First-principles data

Crystal, Space group, Case, Method, γ_el [mJ/(mol K²)], lab value
PdNiIn2, Fm-3m, -, PBEsol+DMFT, 4.332, -
Co4Cu, I4/m, "(100) surface, 8.2 Å film", PBEsol+DMFT, 130.30, -
La2NiP2 (lanthanum nickel phosphide), "I4/mmm, No. 139", "+3% biaxial strain in the (100) plane, other dimensions held", PBEsol+DMFT, 4.290, -
Hf2ReMn3 intermetallic, "R-3m, No. 166", -, PBEsol+DMFT, 54.408, -
MgCdNi4Ga2 intermetallic, "Cmmm, No. 65", -, PBEsol+DMFT, 12.728, -
Ti2CdC, P63/mmc, -, PBEsol+DMFT, 5.772, -
MoNi7, Fm-3m, -, PBEsol+DMFT, 28.992, -
CoRuCu16 intermetallic, "C2/m, No. 12", -, PBEsol+DMFT, 99.90, -
NiAsS, Pca21, -, PBEsol+DMFT, 5.805, -
Ni3In, P63/mmc, -2.4% uniaxial strain along [1-100], PBEsol+DMFT, 25.336, "Ni3In (P63/mmc): Sommerfeld coefficient = 51.6 mJ/(mol K²) (with the phonons' share taken from Ni₃Sn, at a low temperature, from the heat capacity, on a sintered polycrystal)"
ZrFe4Pd intermetallic, "F-43m, No. 216", -, PBEsol+DMFT, 179.82, -
Sc2Co3PtAg2 intermetallic, "Fmmm, No. 69", -, PBEsol+DMFT, 72.344, -
Ni5Ge (nickel germanide), "C2/m, No. 12", -, PBEsol+DMFT, 32.466, -
YRhIn2 intermetallic, "Cmcm, No. 63", -0.8% biaxial strain in the (100) plane, PBEsol+DMFT, 6.612, -
NbSSe3W, "P3m1, No. 156", -, PBEsol+DMFT, 7.896, -
GeMo2Si3, "P4/nmm, No. 129", -, PBEsol+DMFT, 1.044, -
Ti2WFe3 intermetallic, "P4/mmm, No. 123", -, PBEsol+DMFT, 42.714, -
NbCr3Al2C2 (niobium chromium aluminum carbide), "P3m1, No. 156", -, PBEsol+DMFT, 17.832, -
Ni2SnSb (nickel tin antimonide), "P-6m2, No. 187", -, PBEsol+DMFT, 5.984, -
TaVFe2P2 (tantalum vanadium iron phosphide), "Pmn21, No. 31", -, PBEsol+DMFT, 6.726, -
Ti4Co intermetallic, "I4/m, No. 87", "(100) slab, 3.5 Å film", PBEsol+DMFT, 21.060, -
CaRhSi, P4/nmm, -, PBEsol+DMFT, 3.417, -
HfTaV2Ge2 (hafnium tantalum vanadium germanide), "P4mm, No. 99", -, PBEsol+DMFT, 6.564, -
Ta2WVS8, Imm2, at 0.5 GPa, PBEsol+DMFT, 18.74, -